1. cubic Nb-Rh-Pt compound Nb₆RhPt (Pm3̄): DFT (r2SCAN) reflectance (λ = 450 nm) 66 %, reflectance (λ = 550 nm) 67 %, reflectance (λ = 633 nm) 65 %, reflectance (λ = 650 nm) 66 %
2. BaCaLaSbO6 (P-1): DFT (r2SCAN) highest polar LO phonon frequency 715 cm-1
3. CrNpCl6 (C2/m): r2SCAN+U+rVV10 shifted to the HSE06 gap long-wavelength limit of the optical refractive index n∞ 2.55, clamped-ion dielectric permittivity ε(∞) 6.49, birefringence Δn at long wavelengths 1.525, birefringence at 589 nm 1.968, E_onset (direct absorption, α = 1/μm) 1.32 eV, theoretical excess of the optical onset over the energy gap 0.00 eV
4. tetragonal Sc-Co-Zn compound ScCo₂Zn₄ (I4/mmm): r2SCAN with spin–orbit coupling MAE per unit volume 0.26 MJ/m³, magnetocrystalline energy 0.077 meV per magnetic atom
5. cubic LaZn(110) deposited on monoclinic ScAl₃N₄(010) [wurtzite (11-20)]: r2SCAN+rVV10 (remark: this method failed a lab check: work of separation) work of separation W_sep 1.58 J/m2
6. SnGeO3 (P21/c): r2SCAN+rVV10 theoretical Eg (direct) 2.30 eV, theoretical E_gap with SO coupling 2.18 eV
7. rhombohedral barium lanthanum tin oxide (BaLa₂SnO₆) (R3): MACE-MPA-0 (machine-learned potential) K0 96 GPa
8. Ti₀.₇₅Hf₀.₂₅O₂ (Pbca), random solid solution: hybrid DFT (HSE06) theoretical Eg 4.1 eV
9. β-silicon nitride, silicon-on-nitrogen antisite defect complexed with aluminum substituting for silicon: hybrid DFT (HSE06) (remark: Al_Si–Si_N(+4) may not be converged) (2+/4+) level relative to the valence band maximum 0.41 eV, (2+/4+) level's depth below the conduction band minimum 5.37 eV
10. La4SiO8 (Pnma), F on O's site, site 8d at 0.0 0.51 0.26: r2SCAN with HSE06 band edges (0/+) level relative to the valence band maximum 4.88 eV, (0/+) level's depth below the conduction band minimum 0.82 eV, (-/0) level relative to the valence band maximum 5.22 eV, (-/0) level's depth below the conduction band minimum 0.48 eV
11. LaMnIrGe2 (I-4m2), (101) surface, ending in La over Ir: DFT (r2SCAN) WF 2.3 eV
12. zinc telluride: HSE06+D3 theoretical Eg (direct) 2.43 eV, theoretical E_gap with SO coupling 2.12 eV, density 5.81 g/cm^3, decomposition energy ΔEd (compound minus competing phases) -322 meV/atom [expt.: band gap 2.26 eV, band gap 2.39 eV (2 K), density 5.51 g/cm³ (cubic, 298 K)]
13. hexagonal strontium iridium boride (SrIr₃B₂) (P6/mmm): DFT (LDA) electronic density of states near the Fermi level (within about 0.2 eV) 0.172 states/eV per atom
14. tetragonal calcium rhodium nickel germanide (CaRhNiGe₂) (I4̄m2): hybrid DFT (HSE06) lowest q = 0 optical phonon frequency ν_opt (minus sign if imaginary) 140.6 cm-1
15. orthorhombic Cs₂SiAs₂ (Ibam): r2SCAN with spin–orbit coupling ratio of a-axis electrical conductivity to relaxation time at 900 K without doping 0.00083 ×10¹⁸ per Ω m s, intrinsic b-axis conductivity per unit relaxation time (σb/τ) at T = 900 K 0.00075 ×10¹⁸ per Ω m s, σc/τ (undoped, 900 K) 0.0034 ×10¹⁸ per Ω m s
16. BaAgBiTe3 (P21/m), holes: r2SCAN with spin–orbit coupling (remark: The undoped crystal's own electrons and holes change the coefficient by 10 μV/K or more up to 10¹⁸ per cm³ at 300 K, up to 10¹⁹ at 600 K and up to 10²⁰ at 900 K, and the second set's often at heavier doping and lower temperature too. Those values, of which some even have their sign reversed, hang on the gap, and on giving electrons and holes the same relaxation time. r2SCAN usually makes a gap too narrow. HSE06 gives these bands a gap of 0.54 eV) Seebeck coefficient at 300 K and a carrier concentration of 1e+18 cm⁻³ 518 uV/K, Seebeck coefficient at 300 K and a carrier concentration of 1e+19 cm⁻³ 371 uV/K, Seebeck coefficient at 300 K and a carrier concentration of 1e+20 cm⁻³ 177 uV/K
17. C10H10N2S6 (P-1): r2SCAN+rVV10 theoretical Eg (direct) 0.91 eV
18. AcGeIrO6 (P-31c): DFT (r2SCAN) EFG tensor eigenvalue Vzz for O 7.11 ×10²¹ V/m², EFG asymmetry parameter η at the O site 0.84, O quadrupolar coupling constant CQ (absolute value) 4.40 MHz, highest zero-field quadrupole resonance frequency of the O nuclei 1.20 MHz
19. orthorhombic TcCs₅O₄F₂ (Amm2): r2SCAN+rVV10 conduction-band density-of-states effective mass 0.69 m_0, conduction band effective density of states Nc at 300 K 1.4e+19 per cm³, separation between the lowest conduction band and the next one of the same spin 0.33 eV, valence-band hole effective mass 26 m_0, hole DOS mass mdh 12 m_0, Nv at 300 K 1e+21 per cm³
20. In6N2AsPSb2 (Cm): DFT-PBEsol K0 60 GPa
21. monoclinic sodium cerium silver selenide (NaCeAgSe₃) (P2₁/m): r2SCAN+rVV10 energy separation between the two highest valence bands 0.39 eV
22. cubic barium bismuth aluminum oxide (Ba₂BiAlO₆) (Fm3̄m), p-type carriers: r2SCAN with spin–orbit coupling (remark: The undoped crystal's own electrons and holes change the coefficient by 10 μV/K or more up to 10¹⁸ per cm³ at 300 K, up to 10²⁰ at 600 K and up to 10²⁰ at 900 K, and the second set's often at heavier doping and lower temperature too. Those values, of which some even have their sign reversed, hang on the gap, and on giving electrons and holes the same relaxation time. r2SCAN usually makes a gap too narrow. HSE06 gives these bands a gap of 1.24 eV) largest ratio of power factor to scattering time at 300 K 32 ×10¹⁰ W/(m K² s), largest ratio of power factor to scattering time at 600 K 56 ×10¹⁰ W/(m K² s), largest ratio of power factor to scattering time at 900 K 66 ×10¹⁰ W/(m K² s)
23. monoclinic Mg-Ag-Au compound Mg₄Ag₂Au₃ (C2/m): DFT (r2SCAN) absorption cross section per unit volume of a small sphere in water from 400 to 700 nm 16 μm²/μm³, absorption cross section per unit volume of a small sphere in water from 700 to 1350 nm 2.0 μm²/μm³
24. monoclinic GaSc₆P₂S₃ (C2/m): DFT (r2SCAN) CIE L* 67, a* value 1, yellowness (b*) 6, C* (CIELAB color) 6